Calculated properties

Formula & Symmetry & Case & Method & B$_0$ [GPa] & lab value \\
\hline
tungstenite (WS$_2$) & P6$_3$/mmc, No. 194 & - & rev-vdW-DF2 & 60 & bulk modulus = 61 GPa \\
CaSe & P6$_3$/mmc, No. 194 & - & PET-OMAD-S (machine-learned potential) & 39 & CaSe (Fm-3m): bulk modulus = 51 GPa (equation of state) \\
ScYGaN$_3$ & P3m1, No. 156 & - & PET-MAD-S 1.6 (machine-learned potential) & 187 & - \\
LiYO$_2$ & R$\bar{3}$m, No. 166 & - & r2SCAN meta-GGA & 91 & - \\
Zr$_2$HfN$_3$ & P$\bar{3}$m1, No. 164 & - & MACE-MPA-0 (machine-learned potential) & 259 & - \\
ordered AlP$_{0.5}$As$_{0.5}$ & P$\bar{4}$m2, No. 115 & -1% isotropic strain within the (001) plane & DFT (PBEsol) & 83 & - \\
AlB2-type TiB$_2$ & P6/mmm, No. 191 & at 2.5 GPa & DFT (PBEsol) & 275 & TiB2 (P6/mmm) at ambient pressure: bulk modulus = 244 GPa \\
SiPN$_3$ & C2/m, No. 12 & - & r2SCAN meta-GGA & 292 & - \\
U$_2$O$_5$ & C2/m, No. 12 & - & r2SCAN+U & 182 & - \\
CsCl-type GdCd & - & - & r2SCAN meta-GGA & 57 & - \\
Ni2Au7Ga3 & Pmmm & - & r2SCAN meta-GGA & 146 & - \\
Pa$_3$NbS$_4$ & Pm$\bar{3}$m, No. 221 & - & r2SCAN meta-GGA & 135 & - \\